DFT results

Task: estimate the r²SCAN+rVV10 result for Rb2YScTe4 in P2/m.
Answer: energy above the hull (EAH) 8 meV atom⁻¹, cohesive energy per atom 4.09 eV/atom, theoretical density 4.80 g/cm^3 and formation energy with SOC -1.552 eV/atom

Q: What does r²SCAN with HSE06 band edges give for C on N's site in Ca3B2N4 in Pnnm (site 4g at 0.08 0.75 0)?
A: The ZPL of the conduction-band-to-defect transition (initial charge state 0) is 2.17 eV, the relaxation energy for electron capture in charge state 0 is 0.72 eV, the mean phonon energy of the q → q − 1 electron-capture transition with q = 0 is 79 meV, the lower bound on the HR factor for electron capture at charge 0 is 9.1, the classical barrier for nonradiative electron capture in the 0 charge state is 0.73 eV and the peak emission energy E_em for electron capture at charge 0 (if radiative) is 1.45 eV.

Task: estimate the r2SCAN meta-GGA result for ZnP3O9 in Cc.
Answer: first-neighbor distance r(P–O) 1.49 Å and first-neighbor distance r(Zn–O) 2.04 Å

Task: estimate the r2SCAN meta-GGA result for tetragonal Cr2B.
Answer: atomic volume 9 A^3/atom
Measurements on Cr2B (I4/mcm) find a volume of 9.67 Å³/atom (diffraction).

Q: What does r²SCAN+rVV10 with HSE06 band edges give for a Cu3Au(111) contact to monolayer WSi2N4 (remark: this method failed a lab check: a barrier's change between two contacts, against spectra)?
A: The φ_Bn is 1.37 eV and the φ_Bp is 1.33 eV.

Q: What does r2SCAN meta-GGA give for TaAlB4 in P6/mmm?
A: The atomic volume is 9 A^3/atom.

Task: estimate the r2SCAN meta-GGA result for MgV2O6 in C2/m.
Answer: one-dimensional r.m.s. amplitude of vibration of magnesium atoms at 298 K 0.096 Å, one-dimensional r.m.s. amplitude of vibration of vanadium atoms at 298 K 0.075 Å and one-dimensional r.m.s. amplitude of vibration of oxygen atoms at 298 K 0.106 Å

Q: What does r²SCAN + SOC give for valence-band holes in LiNO3·3H2O in Cmcm (remark: The holes are so heavy that they may hop rather than move in bands, which the calculation assumes)?
A: The thermoelectric power at 300 K and a carrier density of 1e+18 cm⁻³ is 774 μV/K, the thermoelectric power at 300 K and a carrier density of 1e+19 cm⁻³ is 576 μV/K, the thermoelectric power at 300 K and a carrier density of 1e+20 cm⁻³ is 378 μV/K and the thermoelectric power at 300 K and a carrier density of 1e+21 cm⁻³ is 182 μV/K.

Q: What does r²SCAN+rVV10 give for a cubic Li2Te(111)/monoclinic PbTi3O7(001) junction?
A: The work of separation per unit area is 0.723 J/m², the minimum atom–atom distance between film and substrate is 1.86 Å and the potential step due to the interface dipole is 0.0933 eV.

Task: estimate the r²SCAN+rVV10 result for Ca4Sb2N in I4/mmm.
Answer: reflectance at a wavelength of 450 nm 25 %, reflectance at a wavelength of 550 nm 17 %, reflectance at a wavelength of 633 nm 10 % and reflectance at a wavelength of 650 nm 9 %

Task: estimate the r²SCAN+U result for AgMn(PO4)2 in P-1.
Answer: Ag-site V_zz -9.83 ×10²¹ V/m², EFG asymmetry parameter η at the Ag site 0.34, Mn-site V_zz -1.67 ×10²¹ V/m², EFG asymmetry parameter η at the Mn site 0.58, magnitude of C_Q(Mn) 13.3 MHz and highest Mn NQR frequency 3.78 MHz

Q: What does r2SCAN meta-GGA give for ZnH4C4O4 in C2/c?
A: The ⟨q_Bader⟩(Zn) is 1.40 e, the ⟨q_Bader⟩(H) is 0.07 e, the ⟨q_Bader⟩(C) is 0.84 e and the ⟨q_Bader⟩(O) is -1.27 e.

Q: What does r2SCAN meta-GGA give for NaEuCr2O8 in I-4m2?
A: The ⟨q_Bader⟩(Na) is 0.90 e, the ⟨q_Bader⟩(Eu) is 2.21 e, the ⟨q_Bader⟩(Cr) is 2.20 e and the ⟨q_Bader⟩(O) is -0.94 e.

Task: estimate the HSE06 hybrid DFT result for a H–H defect pair (H_i–H_i) in A-type La2O3.
Answer: metastable (-/2-) level relative to the valence band maximum 1.83 eV and metastable (-/2-) level's depth below the conduction band minimum 3.48 eV

Task: estimate the r2SCAN meta-GGA result for Nb2RhAu in P4/mmm.
Answer: interband imaginary permittivity ε″ at 0.5 eV 85, interband imaginary permittivity ε″ at 0.75 eV 53, interband imaginary permittivity ε″ at 1 eV 52, interband imaginary permittivity ε″ at 1.25 eV 39, interband imaginary permittivity ε″ at 1.5 eV 34 and interband imaginary permittivity ε″ at 2 eV 27

Task: estimate the r²SCAN with HSE06 band edges result for an O vacancy defect (VO) in WO3 in Pbcm (Wyckoff 4d, x = 0.5, y = 0.74, z = 0.25, most favourable chemical potentials for this defect) (remark: further charges may be stable; The perfect crystal gains by a distortion that a defect or a carrier set off in another calculation, so it is probably unstable at 0 K, and these numbers are for the undistorted form).
Answer: formation energy for E_F in the middle of the band gap -0.99 eV